{"formula": "ZrNi2Sn (Fm-3m, 16 atoms per cell, diffraction)", "source": "measured", "unit cell volume [Å³]": 247.2}
{"formula": "H9OsN7Cl2 (Pnma, Z = 4, diffraction)", "source": "measured", "unit cell volume [Å³]": 976.4}